Computed values

ThHTeBr in R3m by r2SCAN+rVV10 -> heat of formation -1.40 eV/atom
gallium vanadium oxide (Ga16V2O29) in P321 by r2SCAN+rVV10 -> heat of formation -2.15 eV/atom
indium sulfide (In2S3) in R-3c by HSE06 -> heat of formation -0.65 eV/atom [measured: In2S3 (I41/amd): formation enthalpy = -360 kJ/mol, or -0.74 eV/atom (298 K, thermochemical tables)]
Zr4AgZn3 in P4/mmm by r2SCAN -> heat of formation -0.24 eV/atom
francium cadmium oxide (Fr2Cd2O3) in C2/m by r2SCAN -> heat of formation -1.18 eV/atom
MgSiSe3 in P2_1/c by r2SCAN+rVV10 -> heat of formation -0.82 eV/atom
intermetallic Lu2Ni2Al in Immm by r2SCAN -> heat of formation -0.58 eV/atom
intermetallic CaSc2Zn3 in P4/mmm by r2SCAN -> heat of formation -0.34 eV/atom
KO4Cl in P42/nmc by MACE-MPA-0 (machine-learned potential) -> heat of formation -0.82 eV/atom [measured: KO4Cl (Pnma): formation enthalpy = -432.8 kJ/mol (298.15 K)]
Cu4ZnHgSn2Se6Te2 in Cm by WC (remark: doubtful: it includes the strain energy of another functional's geometry) -> heat of formation -0.18 eV/atom
lithium aluminum silicide (LiAlSi) in F-43m by r2SCAN -> heat of formation -0.10 eV/atom
erbium silver antimonide (ErAgSb2) in P4/nmm by r2SCAN+rVV10 -> heat of formation -0.68 eV/atom
copper zirconium tin sulfide (Cu2ZrSn2S5) in C2/m by r2SCAN -> heat of formation -0.77 eV/atom
AlB2-type NbB2 in P6/mmm by RPA@r2SCAN -> heat of formation -0.74 eV/atom [measured: formation enthalpy = -219 kJ/mol (298 K, calorimetry)]
Hg2Zn3S3Se2 in R3m by PBEsol -> heat of formation -0.49 eV/atom
Cs2KNaOAt2 in Immm by r2SCAN -> heat of formation -1.51 eV/atom